Simulation summary

formula, symmetry, system, method, remark, highest Γ-point phonon frequency [cm⁻¹], experiment
Hf2Ti2C3, "I4/mmm, #139", -, SevenNet-0 (machine-learned potential), without LO-TO splitting, 728, -
K2UO4, "Cmmm, #65", -, DFT (r2SCAN), without LO-TO splitting, 692, -
Ca5As3, P63/mcm, -, r2SCAN+rVV10, without LO-TO splitting, 272, -
Ni2SiO4, "Fd-3m, #227", -, r2SCAN+U, without LO-TO splitting, 838, highest zone-centre phonon = 848 cm⁻¹ (Raman)
PuSi, "Pm-3m, #221", -, DFT (r2SCAN), doubtful; without LO-TO splitting, 199, -
AgAsF6, "P-31c, #163", -, DFT (r2SCAN), without LO-TO splitting, 730, -
Pd4NiCuSn2, "Pmmm, #47", "[010], [001] shear strain component = +4.5%", DFT (r2SCAN), without LO-TO splitting, 222, -
Ce(HCO2)3, "R3m, #160", -, r2SCAN+U, without LO-TO splitting, 3028, "Ce(HCO2)3 (R3m): highest zone-centre phonon = 2910 cm⁻¹ (nanostructure, FT-IR absorption)"
NbTiSi, "I4/mmm, #139", -, hybrid DFT (HSE06), without LO-TO splitting, 418, -
ZrTiSe2Te2, P2/m, -, rVV10, without LO-TO splitting, 243, -
TiAuGa, "F-43m, #216", -, DFT (PBEsol), without LO-TO splitting, 230, -
TaNb5S6, "P-31m, #162", "biaxially strained by +3% in the (0001) plane, cell otherwise fixed", DFT (PBEsol), without LO-TO splitting, 359, -
Ca2ZnO2ClBr, "I4mm, #107", -, SevenNet-l3i5+D3(BJ) (machine-learned potential), without LO-TO splitting, 610, -
Rb2TlI3, "Immm, #71", "biaxially strained by +1.5% in the (001) plane, cell otherwise fixed", HISS+SOC, without LO-TO splitting, 76, -
Sr2YBiO2Te3, Cm, -, SevenNet-l3i5 (machine-learned potential), without LO-TO splitting, 538, -
Nb8Sn, "Fmmm, #69", -, SevenNet-l3i5 (machine-learned potential), without LO-TO splitting, 193, -
CaPd2SiP, "I4mm, #107", -, PET-OMAD-S (machine-learned potential), without LO-TO splitting, 433, -
HfSnSe4, "C2/m, #12", -, r2SCAN+D3(BJ), without LO-TO splitting, 236, -
Ba2N2H, C2/c, -, DFT (r2SCAN), without LO-TO splitting, 1309, -
CuAuF6, P21/c, -, DFT (r2SCAN), without LO-TO splitting, 526, -
FeCrO4F, "C2/c, #15", -, r2SCAN+U, without LO-TO splitting, 983, -
CaNiH3BP2O10, C2/c, -, r2SCAN+U, has imaginary modes; without LO-TO splitting, 3688, -
Ag3TiRh4, "P4/mmm, #123", -, DFT (r2SCAN), without LO-TO splitting, 221, -
In2Ti2O7, "C2/m, #12", ε_biax = -1% in the (001) plane, CAM-B3LYP+SOC, without LO-TO splitting, 915, -
Cs3F2Cl, "P-3m1, #164", -, DFT (PBEsol), without LO-TO splitting, 202, -
ReNCl4, "I4, #79", at 6 gigapascals, r2SCAN+rVV10, without LO-TO splitting, 1029, -
MgBr2·2H2O, C2/m, -, r2SCAN+rVV10, without LO-TO splitting, 3588, -
La3WO6Cl3, "P63/m, #176", -, DFT (r2SCAN), without LO-TO splitting, 776, highest zone-centre phonon = 777 cm⁻¹ (Raman)
BeCdSSe, "Pmm2, #25", -, PET-OMAD-S (machine-learned potential), without LO-TO splitting, 514, -
Sn6PbSi3, R3m, -, PET-OMAD-S (machine-learned potential), without LO-TO splitting, 331, -
PtPbSbO6, "P312, #149", -, DFT (PBEsol), without LO-TO splitting, 602, -
MgGeS3, "R-3, #148", -, DFT (PBEsol), without LO-TO splitting, 365, -